Computed values

When monoclinic CdZnSeTe (Cc, monoclinic) is calculated with TPSSh, the calculated minimum direct energy gap is 1.645 eV. As measured, Bi2Te3 (R-3m) has a smallest direct gap of 0.18 eV. When trigonal bismuth telluride (P-3m1, trigonal) is calculated with GLLB-SC, the calculated minimum direct energy gap is 1.287 eV. We ran HSE06 on orthorhombic B$_3$AlP$_3$As (Amm2, orthorhombic) (under an applied pressure of 1.5 GPa) and found that its calculated minimum direct energy gap is 0.739 eV. When the (11-20) surface of LiLuTe2 (P-3m1) (6.3 Å film) is calculated with HSE06, the calculated minimum direct energy gap is 2.162 eV. We ran MS1 on rhombohedral ytterbium oxychloride (R-3m, rhombohedral) (remark: 4f levels left out) and found that its calculated minimum direct energy gap is 5.546 eV. We ran HSE06 on monoclinic sodium pyrosilicate (P2/c, monoclinic) and found that its calculated minimum direct energy gap is 5.128 eV. In the lab, unstrained Zn2In2S5 (IIIa, R3m) shows a band gap of 2.62 eV (300 K, direct, E perpendicular to c, reflection). When rhombohedral Zn$_2$In$_2$S$_5$ (R3m, rhombohedral) (biaxially strained by -1.5% in the (11-20) plane) is calculated with rev-vdW-DF2 (remark: doubtful: the gap is so narrow that the bands may be crossed or inverted), the calculated minimum direct energy gap is 0.116 eV. In experiments on Cd0.25Zn0.75S (alloy, P63mc), the band gap is 3.2 eV (film, optical absorption). When rhombohedral ordered Cd$_{0.25}$Zn$_{0.75}$S(11-20) (R3m, rhombohedral) (d$_{slab}$ = 3.9 Å) is calculated with HSE06, the calculated minimum direct energy gap is 3.749 eV. We ran HSE06 on monoclinic ZrTi$_2$O$_6$ (Cm, monoclinic) (under an applied pressure of 10 GPa) and found that its calculated minimum direct energy gap is 4.822 eV. We ran HSE06+D3(BJ) on orthorhombic C$_2$H$_6$Cl$_5$SeTa (Cmc2$_1$, orthorhombic) (+3.38% shear deformation between [001] and [100]) and found that its calculated minimum direct energy gap is 3.262 eV. We ran DD-RSH-CAM on triclinic C$_{14}$N$_2$H$_6$SeO (P1, triclinic) and found that its calculated minimum direct energy gap is 2.964 eV. We ran B1WC on PbZn3Hg2S5Se (Cm) and found that its calculated minimum direct energy gap is 1.713 eV.